DFT results

When a disordered solid solution of Fe0.75Nb1.25O5 [C2/c] is calculated with hybrid DFT (HSE06), the calculated band gap is 1.61 eV.
We ran HSE06 + SOC on a GaP/AlP0.9375As0.0625 heterostructure, (001) orientation, at the in-plane lattice constant of GaP and found that its electron barrier from the first layer into the second is -0.613 eV, its hole barrier from the first layer into the second is 0.530 eV, its calculated first layer's gap is 2.218 eV and its calculated second layer's gap is 2.135 eV.
When LaYCu2Bi4 [P4mm] is calculated with r²SCAN+rVV10, the resistivity times mean free path along worst axis is 54.7 ×10⁻¹⁶ Ω m².
We ran r²SCAN+rVV10 on K2Cu2Te5 [Cmcm] and found that its colour CIELAB (L*) is 67, its colour CIELAB (a*) is -6, its colour CIELAB (b*) is 8 and its colour CIELAB (C*) is 10.
When Pd4Ga3Ge [R3] is calculated with DFT (r2SCAN), the density of states within about 0.4 eV of the Fermi level is 0.225 states/eV per atom.
When ordered Cd0.75Zn0.25Te [P-43m] is calculated with r²SCAN+rVV10, the shear modulus is 16 GPa and the Young's modulus is 42 GPa.
We ran HSE06 + SOC on conduction electrons in cubic pyrochlore Ca2Ta2O7 and found that its highest power factor over relaxation time (with a coefficient of at least 100 microvolt per K, 300 K) is 8.6 ×10¹⁰ W/(m K² s).
When KCaCrBr6 [P-31c] is calculated with r²SCAN+U+rVV10, the volume is 32.3 Å³/atom.
We ran hybrid DFT (HSE06) on AlSb [P4_2/mnm] and found that its calculated band gap is 1.33 eV. In experiments on AlSb (F-43m), the band gap is 1.6 eV.
We ran hybrid DFT (HSE06) on Pb2Cd2BeSe5 [Cm] and found that its energy of formation is -0.60 eV/atom.
When Th2OsAg [P2_1/m] is calculated with DFT (r2SCAN), the states at the Fermi level is 0.61 per eV per atom.
When ordered ZnBr0.5Cl1.5 [Pmm2] is calculated with DFT (r2SCAN), the r2SCAN gap without the coupling is 3.62 eV.